Q: What does PBEsol+DMFT give for NiNb2S4Se2 in C2/m, #12?
A: The electronic specific-heat coefficient γ is 4.509 mJ/(mol K²).

Q: What does DFT-r2SCAN give for Co3SiH in Pm-3m?
A: The E_hull is 77 meV atom⁻¹, the cohesive energy of the solid is 4.35 eV per atom, the D(EF) is 0.29 per eV per atom, the bare Sommerfeld coefficient is 3.45 mJ/(mol K²) and the density is 7.98 g/cm3.

Task: estimate the PBEsol+DMFT result for the (110) facet of CoNiCuAl3 in P4mm, #99 (6.1 Å thick).
Answer: electronic specific-heat coefficient γ 17.190 mJ/(mol K²)

Q: What does DFT-r2SCAN give for LaScP in I4/mmm, #139?
A: The E_hull is 39 meV atom⁻¹, the cohesive energy of the solid is 4.96 eV per atom, the D(EF) is 0.82 per eV per atom, the bare Sommerfeld coefficient is 5.76 mJ/(mol K²) and the density is 5.00 g/cm3.

Task: estimate the r2SCAN+rVV10 result for melt-quenched amorphous HfO2-ZrO2 (38 mol% ZrO2, balance HfO2) (remark: a learned potential made the glass).
Answer: S_vib(300 K) 2.39 k_B per atom and ZPE 67.6 meV atom⁻¹

Q: What does r2SCAN, harmonic give for Hf3B2Te in P63/mmc?
A: The first phonon band gap edge ratio from r2SCAN (upper/lower, 1 when there is no gap) is 2.34, the DFT-r2SCAN zero point energy is 48.4 meV atom⁻¹ and the lattice vibrational entropy (r2SCAN, T = 298 K) is 165.6 J/(mol K).

Q: What does DFT-r2SCAN give for monoclinic gadolinium orthoniobate (GdNbO4)?
A: The vibrational entropy S_vib at T = 50 K is 7.8 J/(mol K), the vibrational entropy S_vib at T = 100 K is 31.2 J/(mol K), the vibrational entropy S_vib at T = 200 K is 80.4 J/(mol K), the vibrational entropy S_vib at T = 298 K is 121.8 J/(mol K), the vibrational entropy S_vib at T = 600 K is 211.2 J/(mol K) and the vibrational entropy S_vib at T = 1000 K is 284.4 J/(mol K).

When AlN (P63mc) is measured, the linear thermal expansion coefficient is 2.56 10⁻⁶/K (295 K, compiled room-temperature measurements). When AlN (hexagonal, P63mc) is measured, the linear thermal expansion coefficient is 5.3 10⁻⁶/K (in the basal plane) and the linear thermal expansion coefficient is 4.15 10⁻⁶/K (along c). When AlN (wurtzite, P63mc) is measured, the heat capacity is 30.6 J/(mol K) (300 K).
Q: What does DFT-PBEsol give for aluminium nitride (AlN) in R3m, #160?
A: The softest optical mode frequency at q = 0 (negative if unstable) is 136.2 cm-1, the orientation-averaged linear thermal expansion coefficient αL(300 K) is 3.175 ×10⁻⁶ K⁻¹, the CTE perpendicular to c at 300 K is 3.263 ×10⁻⁶ K⁻¹, the c-axis coefficient of thermal expansion (CTE) at 300 K is 2.998 ×10⁻⁶ K⁻¹, the Grüneisen parameter at 300 K is 0.797 and the constant-pressure heat capacity at 300 K is 30.56 J/(mol K).

Q: What does DFT-r2SCAN give for V5Mn3 in P4/mmm, #123?
A: The E_hull is 13 meV atom⁻¹, the cohesive energy of the solid is 4.29 eV per atom, the D(EF) is 0.51 per eV per atom, the bare Sommerfeld coefficient is 9.68 mJ/(mol K²) and the density is 6.89 g/cm3.

Q: What does r2SCAN+rVV10 give for melt-quenched amorphous ZnO-GeO2-Ga2O3 (molar ratio 53.9:33.7:12.4) (remark: a learned potential made the glass)?
A: The S_vib(300 K) is 2.51 k_B per atom and the ZPE is 68.6 meV atom⁻¹.

Q: What does r2SCAN+DMFT at 600 K with a fixed double counting give for TiNbVIn in P4/mmm, #123 (double counting: fixed, bands: r2scan, kelvin: 600)?
A: The smaller of the magnetic-ion shares of the valence and conduction band edge states in DMFT, taken as 0 when no gap exists or a wide band sets it is 0.00 % and the electronic heat capacity coefficient by DMFT is 11.2 mJ/(mol K²).

Q: What does DFT-r2SCAN give for CaRhF6 in P312?
A: The CV at 50 K is 39.2 J/(mol K), the CV at 100 K is 86.4 J/(mol K), the CV at 200 K is 142.4 J/(mol K), the CV at 298 K is 167.2 J/(mol K), the CV at 600 K is 190.4 J/(mol K) and the CV at 1000 K is 196.0 J/(mol K).